Simulation summary

We ran r²SCAN on LaCuPuS4 (P-1, No. 2) and found that its V/N is 21 Å3/atom.
We ran r²SCAN+rVV10 on C14H14Cl2CuN2O (P21, No. 4) and found that its V/N is 10 Å3/atom.
We ran HSE on Tl3ClBr2 (P-3m1, No. 164) and found that its V/N is 37 Å3/atom.
We ran r²SCAN on LiLa2AgO2Te2 (P-4m2, No. 115) and found that its V/N is 22 Å3/atom.
We ran TM on TaPt2 (Immm) and found that its V/N is 16 Å3/atom. In the lab, TaPt2 (Cmcm) shows a volume of 15.90 Å³/atom (diffraction).
When SrHgB2O5 (P-1) is calculated with r²SCAN, the V/N is 14 Å3/atom.
When a random alloy of SrMo0.25Cr0.75O4 (I41/a) is calculated with r²SCAN, the V/N is 14 Å3/atom.
We ran r²SCAN on TiWCoPt (Pmmm) and found that its V/N is 14 Å3/atom.
We ran r²SCAN+D3 on Ba5(BO3)3F (Pnma, No. 62) and found that its V/N is 16 Å3/atom. Measurements on it find a volume of 16.12 Å³/atom (293 K, diffraction).
We ran PET-OMAD-S (machine-learned potential) on MgHg5S5Se (Cm) and found that its V/N is 25 Å3/atom.
When Sn2SiGe5 (Cm, No. 8) is calculated with PET-MAD-S 1.6 (machine-learned potential), the V/N is 25 Å3/atom.
We ran r²SCAN+U on a random alloy of Ni0.5Ca0.5Nb2O6 (Pbcn) and found that its V/N is 12 Å3/atom.